DFT-r2SCAN predicts that Sr6Au(CN2)2N3 (space group P21212) has a mean atomic volume of 17.7 Å³ per atom.

DFT-r2SCAN predicts that YScGe2 (space group Amm2, No. 38) has a mean atomic volume of 21.0 Å³ per atom.

HSE03 predicts that HfMn4Zn (space group F-43m) (remark: doubtful: a missing or small moment may come from starting with too little spin, or none) has a mean atomic volume of 12.7 Å³ per atom.

DFT-PBEsol predicts that HfGa2 (space group P6/mmm) has a mean atomic volume of 16.9 Å³ per atom. In the lab, HfGa2 (I41/amd) shows a volume of 17.36 Å³/atom (diffraction).

DFT-r2SCAN gives B20 nickel monosilicide (space group P213, No. 198) (-3% (001) biaxial strain) a mean atomic volume of 11.0 Å³ per atom. As measured, unstrained NiSi (Pnma) has a volume of 12.09 Å³/atom (diffraction).

DFT-r2SCAN gives SrAu2 (space group I41/amd) a mean atomic volume of 26.4 Å³ per atom. In the lab, SrAu2 (Imma) shows a volume of 24.15 Å³/atom (diffraction).

SOGGA gives ordered Hg0.8Zn0.2Se0.4Te0.6 (space group Imm2, No. 44) a mean atomic volume of 30.4 Å³ per atom.

DFT-r2SCAN predicts that Ca2ScAu4Ga3 (space group P-4m2, No. 115) has a mean atomic volume of 21.0 Å³ per atom.